Laboratory data

compound & method & volume of the conventional unit cell [Å³] \\
\hline
Ba2Mo6Se6 (P63/m, 14 atoms per cell) & experiment & 307 \\
SrHg (Pm-3m, Z = 1, Guinier powder X-ray diffraction) & experiment & 61 \\
C17H15NO4 (P1, Z = 1, 293 K, diffraction) & experiment & 371 \\
C14H9I (Pnma, 96 atoms per cell, 293 K, diffraction) & experiment & 1100 \\
Li5GaO4 (Pbca, Z = 8, diffraction) & experiment & 768 \\
VB2 (C32, P6/mmm, 3 atoms per cell, V-rich) & experiment & 24 \\
Ca3SiO5 (R, R3m, hexagonal axes, Z = 9, single crystal, stabilized with Sr, single-crystal X-ray diffraction) & experiment & 1080 \\
CdCr2O4 (spinel, Fd-3m, Z = 8) & experiment & 632 \\
CaAl2Si2H4O10 (Cmcm, Z = 4, 295 K, diffraction) & experiment & 675 \\
RbH3Se2O6 (P212121, Z = 8, diffraction) & experiment & 1330 \\
YbCrO3 (Pnma, 20 atoms per cell, powder, X-ray diffraction) & experiment & 212 \\
V2H6O5F4 (C2/c, Z = 4, 173 K, diffraction) & experiment & 664 \\
As (α (A7), R-3m, 6 atoms per cell, hexagonal axes) & experiment & 129 \\
VO (NaCl type, Fm-3m, 8 atoms per cell, at 1:1 composition, vacancies on both sublattices) & experiment & 68 \\
Ba2In2Se5 (Pbca, Z = 8, diffraction) & experiment & 2200 \\
Ge (diamond, Fd-3m, 8 atoms per cell, 300 K) & experiment & 180 \\
Na3Al(SO4)3 (R-3, hexagonal axes, Z = 6) & experiment & 1380 \\
GdScO3 (orthorhombic perovskite, Pnma, Z = 4, Pnma setting, powder X-ray diffraction) & experiment & 250 \\
Cu3PS4 (Pmn21, 16 atoms per cell, diffraction) & experiment & 297 \\
LaMg2Ni9 (R-3m, hexagonal axes, 36 atoms per cell, single crystal XRD) & experiment & 501 \\
BaC2S2O6F6 (C2/c, 68 atoms per cell, diffraction) & experiment & 1020 \\
UMoO5 (Pcca, 28 atoms per cell, 293 K, diffraction) & experiment & 386 \\
CaV3O7 (Pnma, Z = 4, 262 K, diffraction) & experiment & 573 \\
BaWO4 (tetragonal, I41/a, 24 atoms per cell) & experiment & 401 \\